[PBEsol+DMFT] LaNiO3 (space group Pm-3m): electronic heat capacity coefficient γ = 7.220 mJ/(mol K²) [measured: LaNiO3 (R-3c): Sommerfeld coefficient 11.7 mJ/(mol K²) (on a single crystal)]
[PBEsol+DMFT] FeCo4Pd (space group P3m1): electronic heat capacity coefficient γ = 94.62 mJ/(mol K²)
[PBEsol+DMFT] Hf2SnNbSe8 (space group P3m1): electronic heat capacity coefficient γ = 9.54 mJ/(mol K²)
[PBEsol+DMFT] LiMoOsAl (space group F-43m): electronic heat capacity coefficient γ = 0.892 mJ/(mol K²)
[PBEsol+DMFT] ZrCo4P2 (001) (space group P42/mnm), 7.0 Å thick film: electronic heat capacity coefficient γ = 30.751 mJ/(mol K²)
[PBEsol+DMFT] LaTiN2 (space group P4/mmm): electronic heat capacity coefficient γ = 3.328 mJ/(mol K²)
[PBEsol+DMFT] Ni6InSb (space group P-6m2), at the lattice parameters of Pd6InSb: electronic heat capacity coefficient γ = 37.280 mJ/(mol K²)
[PBEsol+DMFT] Ru2ZnAl3 (space group Cmmm): electronic heat capacity coefficient γ = 5.670 mJ/(mol K²)
[PBEsol+DMFT] LiCu2AgO4 (space group Pmm2): electronic heat capacity coefficient γ = 27.264 mJ/(mol K²)
[PBEsol+DMFT] Sc4RhCo2Hg (space group R-3m), (0001) in-plane biaxial strain of +1.2%: electronic heat capacity coefficient γ = 16.736 mJ/(mol K²)
[PBEsol+DMFT] TiV2CN2 (space group I4/mmm): electronic heat capacity coefficient γ = 11.784 mJ/(mol K²)
[PBEsol+DMFT] Sc8Fe3RuPd4 (space group I4/mmm), at a pressure of 12 GPa: electronic heat capacity coefficient γ = 10.62 mJ/(mol K²)
[PBEsol+DMFT] AlRhPdZn (space group Imm2): electronic heat capacity coefficient γ = 3.968 mJ/(mol K²)
[PBEsol+DMFT] Hf3VS8 (space group R-3m): electronic heat capacity coefficient γ = 34.57 mJ/(mol K²)
[PBEsol+DMFT] Ba2SrRuO6 (space group I4/m), -1.5% equibiaxial strain in (001), other strain components zero (remark: not the ground state): electronic heat capacity coefficient γ = 66.44 mJ/(mol K²)
[PBEsol+DMFT] MoZn7 (space group Fm-3m): electronic heat capacity coefficient γ = 6.272 mJ/(mol K²)
[PBEsol+DMFT] SmCo3B2 (space group P6/mmm), uniaxial strain ε = -3.6% along [0001]: electronic heat capacity coefficient γ = 12.600 mJ/(mol K²)
[PBEsol+DMFT] CaPd2SnSi (space group I4mm): electronic heat capacity coefficient γ = 5.565 mJ/(mol K²)
[PBEsol+DMFT] TiCo5 (space group Cm): electronic heat capacity coefficient γ = 53.718 mJ/(mol K²)
[PBEsol+DMFT] ScTiCo2 (110) (space group P4/mmm), 6.3 Å thick film: electronic heat capacity coefficient γ = 9.672 mJ/(mol K²)
[PBEsol+DMFT] trinickel tetraselenide (Ni3Se4) (space group Fd-3m), +1.5% equibiaxial strain in (001), other strain components zero: electronic heat capacity coefficient γ = 15.855 mJ/(mol K²)
[PBEsol+DMFT] ScRhSnAl4 (space group P4/mmm): electronic heat capacity coefficient γ = 5.481 mJ/(mol K²)
[PBEsol+DMFT] ZrTiSi (space group P4/nmm): electronic heat capacity coefficient γ = 8.145 mJ/(mol K²)
[PBEsol+DMFT] PdSbAs (space group Pmn21): electronic heat capacity coefficient γ = 3.582 mJ/(mol K²)
[PBEsol+DMFT] ordered Hf0.5Zr0.5IrCoIn (space group P-4m2): electronic heat capacity coefficient γ = 23.268 mJ/(mol K²)
[PBEsol+DMFT] Hf2VS6 (space group R-3), at a pressure of 3 GPa: electronic heat capacity coefficient γ = 38.043 mJ/(mol K²)
[PBEsol+DMFT] FeGaAl (space group I4mm), at 8 GPa: electronic heat capacity coefficient γ = 1.050 mJ/(mol K²)
[PBEsol+DMFT] Pb2TiBiSe6 (space group R-3), (0001) in-plane biaxial strain of -2%: electronic heat capacity coefficient γ = 9.34 mJ/(mol K²)
[PBEsol+DMFT] ordered TiAsTe0.25Se0.75 (space group C2): electronic heat capacity coefficient γ = 1.092 mJ/(mol K²)
[PBEsol+DMFT] Ru3Ga (space group Pm-3m), at the lattice parameters of Fe3Ga: electronic heat capacity coefficient γ = 15.256 mJ/(mol K²)
[PBEsol+DMFT] Sc4CoAg3 (space group P4/mmm), +3.6% uniaxial deformation along [001], cell otherwise fixed: electronic heat capacity coefficient γ = 18.640 mJ/(mol K²)
[PBEsol+DMFT] YRhPO (101) (space group P4/nmm), 10.5 Å thick film: electronic heat capacity coefficient γ = 0.700 mJ/(mol K²)